DFT results

At the r2SCAN meta-GGA level, Co2O5Sr2 (C2) shows a Néel transition temperature of 443 K, a T_MF of 741 K, a T_CW of -820 K, a width of the magnon spectrum of 107 meV, a speed of the fastest magnons of 39 km/s and a slowest magnon speed of 23 km/s. As measured, SrCoO2.5 (Ima2) has a Néel temperature of 537 K (by differential scanning calorimetry, on a polycrystal).

According to rVV10, Hf6TeSe3 (Amm2) (+0.5% biaxial strain in the (001) plane) (remark: without LO-TO splitting) has a maximum zone-center phonon frequency (no LO-TO splitting) of 192 cm⁻¹.